Computed values

With HSE, we obtain for Hf3Lu4O12 [P-1] a calculated minimum vertical gap between the valence and conduction bands of 6.14 eV, a calculated SOC-corrected band gap of 6.12 eV and a calculated smallest same-k valence-to-conduction gap with SOC of 6.12 eV. With PET-OMat-S (machine-learned potential), we obtain for TiCuCoAl [F-43m] (on the lattice of TiIrCoAl) a lowest Γ-point phonon frequency excluding acoustic modes (imaginary reported as negative) of 105.0 1/cm. In experiments on unstrained HfSiO4 (I41/amd), the volume is 10.73 Å³/atom (diffraction). With GGA-PBEsol, we obtain for reidite-type hafnium silicate (+1.2% biaxial strain parallel to (110)) a V/N of 10 Å³ per atom. Calculations on electrons in Sn3As2Te2S4 [R-3m] with HSE06 + spin-orbit coupling yield a S (300 K, doping 1e+18 cm⁻³) of -243 uV/K, a S (300 K, doping 1e+19 cm⁻³) of -122 uV/K and a S (300 K, doping 1e+20 cm⁻³) of -51 uV/K. With r2SCAN with HSE06 band edges, we obtain for a Pb atom occupying a Bi lattice site in alpha-bismuth arsenate (in the growth environment that most promotes this defect) (remark: further charges may be stable) a defect formation energy at mid-gap of 0.20 eV. With r²SCAN, we obtain for Sn3AlZr2 [Amm2] a mean Bader effective charge QB of Zr of 1.21 e, a mean Bader effective charge QB of Al of 0.26 e and a mean Bader effective charge QB of Sn of -0.90 e. Calculations on MgAg2GeS4 [I-42m] with r²SCAN yield a density of 4.09 g/cc, a formation energy ΔEcp relative to the most competing phases of 23 meV per atom and an E_coh of 3.53 eV/atom. Calculations on C14H15BrN2O4 [P21] with r2SCAN + spin-orbit coupling yield a hole-band spin splitting of 0.00 meV and a magnitude of the conduction-band spin splitting of 1 meV. Calculations on KMnCr2O8 [P-1] with HSE yield a calculated minimum vertical gap between the valence and conduction bands of 2.66 eV. With optB88-vdW, we obtain for Rh2Cu3 [R-3m] (on the lattice of Au2Cu3) a density of states within about 0.2 eV of the Fermi energy of 1.197 states/eV per atom, a spin polarisation in the vicinity of the Fermi level of -56.07 % and a largest on-site spin moment of 0.841 μB. With r2SCAN+rVV10, we obtain for ZnGeSe3 [C2221] a modulus of elasticity in shear of 21 GPa and a Young modulus of 53 GPa. Calculations on Co2LaBP [I4mm] with r²SCAN yield a net spin moment of 0.0 μB/atom. With r²SCAN, we obtain for CaPaNi2P2 [P-3m1] a volume-specific absorption cross-section σ_abs/V of a small sphere in H₂O (400–700 nm) of 14 μm²/μm³ and a volume-specific absorption cross-section σ_abs/V of a small sphere in H₂O (700–1350 nm) of 4.0 μm²/μm³. Calculations on Bi4Eu3Li4 [Immm] with r2SCAN+rVV10 yield a density of states at the Fermi level of 0.34 per eV per atom. Calculations on Cu2Hf [P6/mmm] (+2.25% biaxial strain parallel to (0001)) with HSE (remark: without LO-TO splitting) yield a maximum zone-center phonon frequency (no LO-TO splitting) of 202 1/cm. With r2SCAN+rVV10, we obtain for CsPbAsCl6 [P312] an electron density-of-states effective mass of 1.0 m_e, a conduction-band effective DOS at 300 K of 2.6e+19 cm^-3, an energy difference between the first and second conduction bands of 0.40 eV, a hole effective mass of 11 m_e, a hole DOS effective mass of 7.6 m_e and an effective density of states for holes at T = 300 K of 5.3e+20 cm^-3. Experiment gives SnCl2 (Pnma) a formation enthalpy of -325.1 kJ/mol (298 K). Calculations on PbCl2-type stannous chloride (P21/c before relaxation) with r2SCAN+rVV10 yield a formation energy of -1.2 eV/atom. Experimentally, unstrained TiO2 (P42/mnm) has a volume of 10.39 Å³/atom (300 K, diffraction). With PBEsol+U, we obtain for titanium dioxide-II (uniaxial strain ε = -1.2% along [010]) a V/N of 10 Å³ per atom. With r²SCAN, we obtain for BaHg [Pm-3m] a V/N of 36 Å³ per atom. With r2SCAN+rVV10, we obtain for Mn8CaS16 [P-3m1] a M_tot (monolayer) of 26 μB per formula unit, an overall nucleus-to-nucleus thickness of the 2D sheet of 9.31 Å, a monolayer strain on release from the crystal of -0.4 %, a stacking period per layer in the parent crystal of 12.05 Å and a distance of closest approach between atoms of different layers of 3.41 Å. As measured, CoGeTe (Pbca) has a band gap of 0.6 eV (orthorhombic, approximate). Calculations on CoGeTe [Pbca] with HSE yield a calculated bandgap of 0.8 eV. Calculations on NiB36N36 [P3m1] with r2SCAN+rVV10 yield a formation energy of -1.3 eV/atom. With r2SCAN+U, we obtain for TaPaCrO6 [C2/c] an effective density of states for holes at T = 300 K of 3.9e+20 cm^-3, a splitting between the top valence band and the next same-spin band of 0.01 eV and an absolute energy difference between the majority- and minority-spin VBMs of 1.63 eV. Calculations on Zn3SnS2Se2 [Cmm2] with PBEsol+D3(BJ) (remark: doubtful: it relaxed to a cell whose proportions differ from the given one's by over 8%) yield a shear sound speed (polycrystalline) of 1.891 km/s and a Debye temperature (elastic) of 227.5 K.